First-principles data

La2CBr2 (space group R-3m) by derived from a calculation of effective masses (r2SCAN on HSE06+D3's structure, without spin-orbit coupling) -> r2SCAN-calculated average conduction-band effective mass parallel to the layers 0.48 mₑ
Gd2CoGa3 (space group P6/mmm) by r2SCAN -> bulk modulus B 82 GPa
CrB2O3F2 (space group Cm) by r2SCAN+rVV10 -> ρ 3.44 g/cm³, E_compound − E_competing phases 42 meV per atom, atomization energy per atom 5.97 eV per atom
tungsten(VI) dichloride dioxide (space group Fmm2) by an independent-particle absorption spectrum (r2SCAN+D4, shifted to HSE06's gap) -> high-frequency dielectric constant ε_∞ in the independent-particle approximation 4.47, V_d 11.8, polarization anisotropy of the absorption onset 0.23 eV, absorption coefficient at 350 nm 0.00 per μm, theoretical absorption onset relative to the band gap 0.03 eV
B1 titanium carbide, at a pressure of 3 GPa by PBE -> volume 10 Å³/atom [experiment: TiC (Fm-3m) at ambient pressure: volume = 10.13 Å³/atom (diffraction)]
BaSbO3 (space group Fm-3m) by r2SCAN+rVV10 -> volume 15 Å³/atom
calcite-type scandium borate by PET-OMAD-S (machine-learned potential) -> bulk modulus B 167 GPa [experiment: bulk modulus = 166 GPa (synchrotron powder XRD in a diamond anvil cell at room temperature)]
LaVBN (space group P4/nmm) by PET-OMat-S (machine-learned potential) -> formation energy from the elements -0.8 eV per atom
Ca3Cd2 (space group P4/mbm), wavelength: 633, thickness: 10 by PBE -> smallest eigenvalue of the plasma frequency tensor 3.86 eV, reflectance (633 nm) 81 %, localized surface plasmon resonance quality factor −ε_1/ε_2 at 633 nm 2.28, L* 91, a* (CIE 1976 L*a*b*) -3, b* component in CIE L*a*b* color space 9
cesium lithium tungstate (space group I-4) by r2SCAN -> formation energy from the elements -2.4 eV per atom
NbRuRhCu (space group P4mm) by PBEsol -> elastic stiffness c13 166.9 GPa, elastic stiffness c33 414.8 GPa, elastic stiffness c44 95.97 GPa, Drude plasma energy ħω_p averaged over directions 4.018 eV, ab-plane unscreened plasma frequency 4.314 eV, Drude ħω_p (c-axis component) 3.349 eV
Sb8Te3 (space group R-3m) by r2SCAN+rVV10 -> width of the energy window where the principal components of Re ε differ in sign 0.00 eV, chroma 3, L* 89, a* (CIE 1976 L*a*b*) 0.00, b* component in CIE L*a*b* color space -3, solar absorptance of a flat surface 31 %
cuprite copper(I) oxide by PBEsol (remark: doubtful) -> direction-averaged optical dielectric constant 9.678, direction-averaged lattice contribution to the thermal conductivity at 300 K 2.655 W/m·K, κ_l,avg (300 K, no isotope scattering) 2.682 W/m·K, n_∞ (orientational average) 3.111 [experiment: electronic permittivity = 6.25, thermal conductivity = 5.6 W/(m K) (single crystal, 300 K), refractive index = 2.848 (cuprite, single crystal, at 589 nm)]
NaPd3TeCl (space group I4/mmm) by r2SCAN+rVV10 -> formation energy from the elements -0.8 eV per atom
In2AsSeI (space group P3m1) by r2SCAN+rVV10 -> volume 32 Å³/atom
2H beta-copper(I) thiocyanate by r2SCAN -> optical permittivity ε_opt 4.59, minimum optical phonon frequency at q = 0 26 cm⁻¹, highest zone-centre vibrational frequency including the LO shift 2206 cm⁻¹, average frequency of the IR-active modes 124 cm⁻¹
BiSn2Te2 (space group R-3m) by r2SCAN -> formation energy from the elements -0.2 eV per atom
BiICl2 (space group C2/m) by optB86b-vdW -> ρ 4.80 g/cm³, E_compound − E_competing phases 5 meV per atom
HfPt2 (space group P6_3/mmc) by PBE -> theoretical energy band gap 0.0 eV
palmierite-type Ba3Nb2O8 by r2SCAN -> theoretical direct band gap 5.40 eV
SrPd3Ge2 (space group Imma) by r2SCAN -> ρ 8.18 g/cm³, atomization energy per atom 4.33 eV per atom, density of states at the Fermi level 0.41 per eV per atom
EuI2 (space group Pnma) by r2SCAN+rVV10 -> bulk modulus B 20 GPa
LiBeB (space group P2_1/m) by r2SCAN -> theoretical energy band gap 0.0 eV
NdOs2Si2 (space group I4/mmm) by r2SCAN -> formation energy from the elements -0.8 eV per atom
TiTaCu2 (space group Pmmm) by PBE -> density of electronic states g(E) within roughly 0.2 eV on either side of the Fermi level 1.014 states/eV per atom, average v_F 3.779 10⁵ m/s, Drude plasma energy ħω_p averaged over directions 6.156 eV, orientation-averaged ρλ product 6.652 10⁻¹⁶ Ω m²
RbP4N7 (space group Pnma) by r2SCAN -> formation energy from the elements -0.6 eV per atom
Bi2O2IBr (space group P4/nmm) by r2SCAN with spin-orbit coupling -> r²SCAN spin-splitting energy ΔE at the VBM 0.000 meV, α_R (VBM, r2SCAN) 0.00 eV Å, r2SCAN spin splitting at the conduction band minimum 0.000 meV, Rashba coupling strength α_R at the bottom of the conduction band in r2SCAN 0.00 eV Å, ΔE_valley (VBM, r2SCAN) 0.000 meV
TlTaO3 (space group Pm-3m) by r2SCAN -> ρ 10.88 g/cm³, E_compound − E_competing phases 98 meV per atom, atomization energy per atom 6.09 eV per atom
KCr5Se8 (space group C2/m) by r2SCAN fit to orders, Monte Carlo -> Curie temperature from energy mapping 152 K
Ga2AlSb3 (space group I-4m2) by PBEsol -> a-axis length 4.345 Å, length of lattice vector c 18.34 Å, ρ 5.102 g/cm³, average nearest-neighbor distance 2.653 Å
MgNiF5 (space group C2/c) by r2SCAN+U -> max. atomic moment 0.91 μ_B, spontaneous magnetization 0.00 T, energy gain of the FM state over the most stable alternative spin configuration -24 meV per magnetic atom
HgBC4N4 (space group R-3) by r2SCAN -> volume 33 Å³/atom [experiment: HgBC4N4 (Pbcm): volume = 17.37 Å³/atom (diffraction)]